Computed values

Within r²SCAN, amorphous Si0.6Al0.4N1.2 on Ga2AsSb (remark: a learned potential made the glass; this method failed its lab check) is found to have an insulator density of 2.761 g/cm³ and an insulator's optical permittivity of 3.922.
Cl on O's site in LuNbO4 [P2/c] (site 4g at 0.25 0.07 0.59) was studied in r2SCAN with HSE06 band edges (remark: further charges may be stable), where its transition level above valence band (+1/0) equals 3.95 eV.
trigonal CoCu3Ga6 [P3m1, #156] was studied in r²SCAN, where its absorption of a small sphere in water (400 to 700 nm) equals 11 μm²/μm³ and its absorption of a small sphere in water (700 to 1350 nm) equals 4.6 μm²/μm³.
Bi4(P2S6)3 [P21/c] was studied in r2SCAN+rVV10, where its exfoliation energy equals 36.9 meV/Å², its exfoliation energy equals 87 meV/atom and its exfoliation energy without relaxing the layer equals 46.7 meV/Å².
Te replacing Sb in triclinic Sb2S6O21 [P-1, #2] (Wyckoff position 2i (0.24, 0.08, 0.74)) was studied in r2SCAN+rVV10 with HSE06 band edges, where its transition level above valence band (+1/0) equals 3.15 eV, its transition level below conduction band (+1/0) equals 2.83 eV, its transition level above valence band (0/-1) equals 3.23 eV and its transition level below conduction band (0/-1) equals 2.75 eV.
The (110) surface of CsCl-type IrGa [Pm-3m] (ending in IrGa over IrGa) was studied in r²SCAN, where its surface energy equals 1.2 J/m2.
Within HISS, an atomically thin sheet of rhombohedral uranyl difluoride (UO2F2) [R-3m, #166] (3L) is found to have a surface ionization energy of 11.2 eV.
Within r²SCAN, Pd2AuZn4 [I4/mmm] is found to have a states at the Fermi level of 0.28 per eV per atom.
rhombohedral Sr2La2CoW2O12 [R-3m, #166] was studied in r2SCAN+U shifted to the HSE06 gap, where its refractive index at long wavelengths equals 2.20, its electronic permittivity equals 4.83, its refractive index at 589 nm equals 2.27, its birefringence at long wavelengths equals 0.071, its birefringence at 589 nm equals 0.086 and its Abbe number equals 20.
tetragonal CaMnPdGe2 [I-4m2, #119] was studied in r²SCAN, where its net magnetic moment equals 0.0 μB/atom.
rhombohedral Sc2Co3Ru [R-3m, #166] was studied in r²SCAN, where its density equals 7.02 g/cm³, its energy above competing phases equals 3 meV/atom, its cohesive energy equals 5.08 eV/atom and its states at Fermi level equals 0.70 per eV per atom.
Within r²SCAN, Co3Mn on amorphous HfO2 (remark: a learned potential made the glass; this method failed a lab check: effective work function on HfO₂) is found to have an effective work function of 4.272 eV.
the tetragonal SrCuSF(102) surface [P4/nmm, #129] (outermost layer CuF, subsurface SrS) was studied in r²SCAN, where its calculated gap at face equals 1.60 eV.
the hexagonal Co3Si(20-21) surface [P6_3/mmc, #194] (ISPIN = 1) was studied in GGA-PBEsol, where its work function equals 5.0 eV.
cubic silicon nitride (ε_[110] = +0.8%, uniaxial) was studied in HSE, where its volume equals 8 Å³/atom. Measurements on unstrained Si3N4 (P63/m) find a volume of 10.39 Å³/atom (150 K, diffraction).
LaYO3 (100) on a Ba2ZnN2 (001) substrate was studied in r2SCAN+rVV10, where its work of separation equals 0.83 J/m², its shortest distance across equals 2.46 Å and its interface dipole equals 1.94 eV.